When Tl6MnCl8 (No. 225) is calculated with r2SCAN+U+rVV10, the calculated least direct gap is 2.71 eV and the calculated band gap with spin-orbit coupling is 2.50 eV.
When Ca2PdPt3As4 (No. 115) is calculated with r²SCAN, the nearest neighbours (Pt–As) is 2.43 Å, the nearest neighbours (Pd–As) is 2.57 Å and the nearest neighbours (Ca–As) is 3.30 Å.
We ran r²SCAN on Y4GaAl (No. 15) and found that its field gradient Vzz (Ga) is 8.81 ×10²¹ V/m², its quadrupole coupling size (Ga) is 36.4 MHz and its highest NQR line (Ga) is 18.2 MHz.
We ran r²SCAN on LaY2Co9 (No. 166) and found that its mean Bader charge (La) is 1.36 e, its mean Bader charge (Y) is 1.50 e and its mean Bader charge (Co) is -0.48 e.
We ran HSE06+SOC on electron carriers in nickel monophosphide (NiP) (No. 61) and found that its highest power factor over relaxation time (300 K) is 0.26 ×10¹⁰ W/(m K² s), its highest power factor over relaxation time (600 K) is 1.4 ×10¹⁰ W/(m K² s) and its highest power factor over relaxation time (900 K) is 3.0 ×10¹⁰ W/(m K² s).
When Cs2ScInTe4 (No. 70) is calculated with r2SCAN+rVV10, the quadrupole coupling size (Sc) is 4.40 MHz, the highest NQR line (Sc) is 0.942 MHz, the field gradient Vzz (In) is -4.51 ×10²¹ V/m², the field gradient's asymmetry (In) is 0.13, the quadrupole coupling size (In) is 84.2 MHz and the highest NQR line (In) is 14.0 MHz.
We ran r²SCAN on Nd2SnS5 (No. 55) (at T = 300 K) and found that its median speed (heat carriers along the best direction) is 2.0 km/s and its median lifetime (heat carriers along the best direction) is 5.7 ps.
When RbTaN2 (No. 122) is calculated with r²SCAN, the hole mass (in the ab plane) is 0.80 m_e and the hole mass (along c) is 1.3 m_e.
When Ta3Pd (No. 223) is calculated with PBEsol, the density of states within about 0.2 eV of the Fermi level is 1.054 states/eV per atom, the shear modulus (Hill average) is 94.93 GPa, the Young's modulus (Hill average) is 249.4 GPa, the elastic constant C11 is 432.7 GPa, the elastic constant C12 is 118.8 GPa and the elastic constant C44 is 66.98 GPa.
We ran r²SCAN on Ni2VSe4 (No. 12) and found that its volume is 18.0 Å³/atom.
When Hg(PF6)I (No. 1) is calculated with r2SCAN+rVV10, the mean Bader charge (Hg) is 0.81 e, the mean Bader charge (P) is 3.99 e, the mean Bader charge (I) is 0.10 e and the mean Bader charge (F) is -0.82 e.
When copper indium diselenide (110) (I-42d) on zinc tin arsenide (110) (I-42d) is calculated with r2SCAN+rVV10 with dielectric-dependent hybrid r2SCAN band edges (remark: not checked against measurements), the valence offset (film less substrate) is -0.31 eV and the conduction offset (film less substrate) is -0.16 eV.
We ran HSE06 on SrNi2S4 (No. 11) and found that its calculated least direct gap is 1.94 eV and its calculated band gap with spin-orbit coupling is 1.86 eV.
When ZrMo5 (No. 123) is calculated with PET-OMat-S (machine-learned potential), the lowest optical phonon at the zone centre (negative if imaginary) is 92.62 cm⁻¹.
We ran r2SCAN+U on Sr2VO4 (Pna21) and found that its volume is 14.7 Å³/atom. Experiment gives Sr2VO4 (I4/mmm) a volume of 13.22 Å³/atom (diffraction).
We ran r2SCAN+rVV10 on the (100) surface of CuC4ONH7Cl (C2/m) (ending in O (out of CuC2ONH2) over H (out of 3 H), C, CH2, 2 H (out of 3 H), CuC2NH2 (out of CuC2ONH2) and 2 Cl, from the bulk band edges) and found that its surface electron affinity is 2.48 eV.
When Rb2FeF4 (I4/mmm) is calculated with r2SCAN+U, the Neel temperature is 39 K, the mean field temperature is 96 K, the Curie Weiss temperature is -99 K, the magnon bandwidth is 12 meV and the fastest magnon speed is 5.6 km/s. When it is measured, the Néel temperature is 56.3 K (K2NiF4 type).
When In7As5S3 (No. 160) is calculated with r2SCAN+rVV10, the bulk modulus is 48 GPa.
When molybdenum incorporated on the antimony sublattice in cesium hexafluoroantimonate (CsSbF6) (No. 148) (under the most favorable growth conditions for the defect) is calculated with r2SCAN with HSE06 band edges, the formation energy with Fermi level at valence band top (charge +1) is -3.95 eV, the formation energy with Fermi level at valence band top (charge 0) is 0.23 eV and the formation energy with Fermi level at valence band top (charge -1) is 6.94 eV.
We ran AM05 on Mo5Sn (No. 65) and found that its density of states within about 0.2 eV of the Fermi level is 0.936 states/eV per atom.
When ZrCo4Cd (No. 216) is calculated with r²SCAN, the formation energy is -0.11 eV/atom.
When cristobalite-like GeSe2 (I-42d) is calculated with r2SCAN+rVV10, the bulk over shear modulus is 1.64, the longitudinal sound speed is 2.97 km/s, the transverse sound speed is 1.72 km/s, the mean sound speed is 1.91 km/s, the Debye temperature is 190 K and the minimum lattice thermal conductivity is 0.40 W/(m K).
When Ba3B6O11(OH)2 (No. 7) (at T = 300 K) is calculated with r²SCAN, the cubic forces at classical thermal displacements percent of harmonic is 12, the four phonon percent of heat carrying phonons scattering is 21 and the tunnelling percent of conductivity is 28.
When Ru2CoCu(11-20) (No. 187) (7.8 Å thin film) is calculated with HSEsol, the magnetic moment is 1.24 μB/atom.